Computed values

Crystal, Symmetry, Theory, Elastic Debye temperature [K], experimental value
HfZrCN, P3m1, PBEsol, 561.5, -
TiNbRu2, P4/mmm, PBEsol, 417.7, -
fluorite-type LuH2, Fm-3m, PBEsol, 396.0, Debye temperature = 361 K
ZnSiN2, P3m1, PBE, 662.8, -
BaAlGe, P-6m2, PBE+D3(BJ), 300.9, -
ordered PbTe0.25Se0.75, Pm-3m, LDA, 204.5, -
InGaBAs3, Imm2, PBEsol, 323.4, -
γ2′-AuCd, -, PET-OMAD-S (machine-learned potential), 166.9, -
ordered Na0.75Li0.25F, Pm-3m, PBEsol, 522.7, -
Cd3HgSe4, P-43m, PET-OMat-S (machine-learned potential), 169.4, -
Ba2SO, P4/mmm, PBEsol, 272.9, -
ordered AlAs0.5P0.5, R-3m, PBEsol, 457.9, -
Ba2NBr, C2/m, PET-OMAD-S (machine-learned potential), 194.6, -
ordered MgAgSb0.25As0.75, P-43m, PET-OMAD-S (machine-learned potential), 137.5, -
BaAlGa, P-6m2, PBEsol, 257.4, -
MgZnO2, P-4m2, PBEsol, 461.2, -
ScTiN2, P4/mmm, PBEsol, 943.3, -
MoRuNiAl, P4mm, PBEsol, 493.1, -
NbMo2, I4/mmm, LDA, 433.9, -
Os, P63/mmc, PBE, 466.1, Debye temperature = 500 K (compiled low-temperature limit)
ScAu, R-3m, PBEsol, 249.4, -
MgGeN2, R-3m, PBEsol, 819.6, -
ScPb3Se4, Pm-3m, PBE, 191.5, -
ZrTaGe2, P4/mmm, r2SCAN, 336.3, -